Compound  Space group  System  Method  Remark  Result  observed
Ni13In9 with Pt on 4 of 13 Ni sites  -  -  DFT (r2SCAN)  -  relative volume of formation -13.2 %; ΔfH -0.287 eV/atom; energy relative to competing phases 0.064 eV/atom  -
LiScAgIn  F-43m  -  DFT (r2SCAN)  -  energy above the convex hull 0.0 meV per atom; cohesive energy 3.12 eV per atom; total density of states (TDOS) at EF 0.15 per eV per atom; bare Sommerfeld coefficient 1.40 mJ/(mol K²); theoretical density 6.22 g/cm^3  -
NaBa3RuO6  R-3c  -  DFT (r2SCAN)  -  S_vib at 50 K 24 J/(mol K); S_vib at 100 K 82 J/(mol K); S_vib at 200 K 192 J/(mol K); S_vib at 298 K 279 J/(mol K); S_vib at 600 K 454 J/(mol K); S_vib at 1000 K 591 J/(mol K)  -
ordered SrHf0.25Zr0.75O3  P-1  -  DFT (r2SCAN)  -  molar heat capacity at constant volume at 50 K 19.5 J/(mol K); molar heat capacity at constant volume at 100 K 49.5 J/(mol K); molar heat capacity at constant volume at 200 K 85.5 J/(mol K); molar heat capacity at constant volume at 298 K 102.0 J/(mol K); molar heat capacity at constant volume at 600 K 118.0 J/(mol K); molar heat capacity at constant volume at 1000 K 122.0 J/(mol K)  -
Pd2SnTe3  P-3m1  -  r²SCAN+rVV10  -  energy above the convex hull 53 meV per atom; cohesive energy 3.67 eV per atom; total density of states (TDOS) at EF 0.57 per eV per atom; bare Sommerfeld coefficient 8.10 mJ/(mol K²); theoretical density 8.15 g/cm^3; formation energy per atom including spin-orbit coupling -0.348 eV per atom  -
TmSc2In3Te6  C2/m  -  r²SCAN+rVV10  4f levels left out  energy above the convex hull 25 meV per atom; total density of states (TDOS) at EF 0.09 per eV per atom; bare Sommerfeld coefficient 2.5 mJ/(mol K²); theoretical density 6.15 g/cm^3; formation energy per atom including spin-orbit coupling -1.013 eV per atom  -
W4VN5  P-6m2  -  PBEsol+DMFT  -  electronic specific-heat coefficient γ 12.19 mJ/(mol K²)  -
InHfSbO6  P-31c  -  DFT (r2SCAN)  -  S_vib at 50 K 11.7 J/(mol K); S_vib at 100 K 43.2 J/(mol K); S_vib at 200 K 110.7 J/(mol K); S_vib at 298 K 171.0 J/(mol K); S_vib at 600 K 304.2 J/(mol K); S_vib at 1000 K 414.0 J/(mol K)  -
Hf2Mn3Fe  R-3m  -  PBEsol+DMFT  -  electronic specific-heat coefficient γ 63.84 mJ/(mol K²)  -
Y5Bi4Te  Immm  -  r²SCAN+rVV10  -  energy above the convex hull 4 meV per atom; cohesive energy 4.69 eV per atom; total density of states (TDOS) at EF 0.23 per eV per atom; bare Sommerfeld coefficient 5.5 mJ/(mol K²); theoretical density 7.61 g/cm^3; formation energy per atom including spin-orbit coupling -1.226 eV per atom  -
Ba2ZnTeO6  Fm-3m  -  harmonic phonons in HSE06 (as a correction to r²SCAN's)  -  HSE06 vibrational entropy S_vib at 298 K 239 J/(mol K); lattice heat capacity at 298 K from HSE06 harmonic phonons 203 J/(mol K); upper edge divided by lower edge of the lowest-frequency gap in the HSE06 phonon spectrum (set to 1 without a gap) 1.07; maximum HSE06 phonon frequency at Γ (no NAC) 732 cm-1; HSE06 most negative phonon frequency (0 if no imaginary modes) 0 cm-1; wavenumber of the lowest-lying q = 0 optical phonon at the HSE06 level (negative for an unstable mode) 120 cm-1  -
La3As2  P-3m1  -  r²SCAN+rVV10  -  energy above the convex hull 79 meV per atom; cohesive energy 5.15 eV per atom; total density of states (TDOS) at EF 0.48 per eV per atom; bare Sommerfeld coefficient 5.70 mJ/(mol K²); theoretical density 5.62 g/cm^3  -
Ti2S  P-3m1  at the lattice parameters of Zr2S  PBEsol+DMFT  -  electronic specific-heat coefficient γ 5.850 mJ/(mol K²)  -
CdTiGa2  P4/mmm  -  PBEsol+DMFT  -  electronic specific-heat coefficient γ 3.828 mJ/(mol K²)  -
Ni3In2Se2  R-3m  -  PBEsol+DMFT  -  electronic specific-heat coefficient γ 10.556 mJ/(mol K²)  -
BaNi2Cl6  P21/c  -  PET-OMat, harmonic, on a structure that the potential relaxed and DFT didn't  -  upper-to-lower edge frequency ratio of the lowest phonon band gap (machine-learning potential, 1 if no gap) 1; vibrational zero-point energy calculated with a machine learning force field 28.7 meV per atom; vibrational entropy at 298 K from a machine-learning potential 322.2 J/(mol K)  -
AgPt  P4/nmm  -  DFT (PBEsol)  -  lowest optical-branch frequency at the BZ center (negative for an imaginary mode) 81.63 cm-1; linear CTE α_avg (300 K) 11.50 ×10⁻⁶ K⁻¹; Grüneisen coefficient at a temperature of 300 K 2.457; Cp at 300 K 50.62 J/(mol K); S_298.15 80.44 J/(mol K)  -
BaMnH9  P63/mmc  -  DFT (r2SCAN)  -  molar heat capacity at constant volume at 50 K 29 J/(mol K); molar heat capacity at constant volume at 100 K 57 J/(mol K); molar heat capacity at constant volume at 200 K 88 J/(mol K); molar heat capacity at constant volume at 298 K 116 J/(mol K); molar heat capacity at constant volume at 600 K 180 J/(mol K); molar heat capacity at constant volume at 1000 K 226 J/(mol K)  -
Nb5Ge3  I4/mcm  -  DFT (r2SCAN)  -  molar heat capacity at constant volume at 50 K 36.8 J/(mol K); molar heat capacity at constant volume at 100 K 111.2 J/(mol K); molar heat capacity at constant volume at 200 K 168.8 J/(mol K); molar heat capacity at constant volume at 298 K 184.8 J/(mol K); molar heat capacity at constant volume at 600 K 196.0 J/(mol K); molar heat capacity at constant volume at 1000 K 198.4 J/(mol K)  -
MoCr3B4  Pm  -  PBEsol+DMFT  -  electronic specific-heat coefficient γ 19.088 mJ/(mol K²)  -
ErSiO  R-3m  -  r²SCAN, quasi-harmonic to first order, at constant pressure, with the electrons' part, if any  -  Cp(300 K) from r2SCAN 63.3 J/(mol K)  -
KEuPdO3  C2/m  -  DFT (r2SCAN)  -  molar heat capacity at constant volume at 50 K 29.4 J/(mol K); molar heat capacity at constant volume at 100 K 70.8 J/(mol K); molar heat capacity at constant volume at 200 K 111.6 J/(mol K); molar heat capacity at constant volume at 298 K 128.4 J/(mol K); molar heat capacity at constant volume at 600 K 143.4 J/(mol K); molar heat capacity at constant volume at 1000 K 147.0 J/(mol K)  -
Mg2MnCr3S8  R-3m  -  DFT (r2SCAN)  -  molar heat capacity at constant volume at 50 K 46 J/(mol K); molar heat capacity at constant volume at 100 K 150 J/(mol K); molar heat capacity at constant volume at 200 K 267 J/(mol K); molar heat capacity at constant volume at 298 K 308 J/(mol K); molar heat capacity at constant volume at 600 K 339 J/(mol K); molar heat capacity at constant volume at 1000 K 346 J/(mol K)  -
ScCo2  P63/mmc  -  DFT (r2SCAN)  -  energy above the convex hull 0.0 meV per atom; cohesive energy 4.76 eV per atom; total density of states (TDOS) at EF 0.83 per eV per atom; bare Sommerfeld coefficient 5.91 mJ/(mol K²); theoretical density 6.55 g/cm^3  ScCo2 (Fd-3m): Sommerfeld coefficient = 18.39 mJ/(mol K²) (zero field, at 0 K, low-temperature heat capacity)
Nb2WGa2  P4/mbm  -  DFT (r2SCAN)  -  energy above the convex hull 50 meV per atom; cohesive energy 5.59 eV per atom; total density of states (TDOS) at EF 0.31 per eV per atom; bare Sommerfeld coefficient 3.65 mJ/(mol K²); theoretical density 10.52 g/cm^3; formation energy per atom including spin-orbit coupling -0.287 eV per atom  -
Li4NpO5  I4/m  -  DFT (r2SCAN)  -  S_vib at 50 K 8 J/(mol K); S_vib at 100 K 37 J/(mol K); S_vib at 200 K 116 J/(mol K); S_vib at 298 K 187 J/(mol K); S_vib at 600 K 340 J/(mol K); S_vib at 1000 K 462 J/(mol K)  -
NiGe2  Cmce  -  r²SCAN, harmonic  -  lattice vibrational entropy (r2SCAN, T = 298 K) 101.1 J/(mol K); largest vibrational wavenumber at the Brillouin-zone centre (r2SCAN, LO shift omitted) 260 cm-1; largest imaginary phonon frequency (r2SCAN, given as negative, 0 if none) 0 cm-1; lowest zone-center optical phonon frequency from r2SCAN (imaginary modes shown as negative) 91 cm-1; average phonon frequency (r2SCAN) 160 cm-1; zero-point energy (r2SCAN) 29.7 meV per atom  -
Ti4Pd3Al2  C2/m  -  DFT (r2SCAN)  -  energy above the convex hull 14 meV per atom; cohesive energy 4.84 eV per atom; total density of states (TDOS) at EF 0.60 per eV per atom; bare Sommerfeld coefficient 12.69 mJ/(mol K²); theoretical density 6.73 g/cm^3  -
MnFe2ZnC  P4/mmm  -  DFT (r2SCAN)  -  energy above the convex hull 89 meV per atom; cohesive energy 4.29 eV per atom; total density of states (TDOS) at EF 0.50 per eV per atom; bare Sommerfeld coefficient 5.85 mJ/(mol K²); theoretical density 7.00 g/cm^3  -
Ti6CP2  P-62m  -  DFT (r2SCAN)  -  energy above the convex hull 75 meV per atom; cohesive energy 5.70 eV per atom; total density of states (TDOS) at EF 0.42 per eV per atom; bare Sommerfeld coefficient 8.82 mJ/(mol K²); theoretical density 4.93 g/cm^3  -
CoIr7  Fm-3m  -  PBEsol+DMFT  -  electronic specific-heat coefficient γ 35.672 mJ/(mol K²)  -
AlB2-type NbB2  -  -  PBEsol+DMFT  -  electronic specific-heat coefficient γ 2.715 mJ/(mol K²)  Sommerfeld coefficient = 2.22 mJ/(mol K²) (roughly, below 10 K, by relaxation calorimetry, on a polycrystal)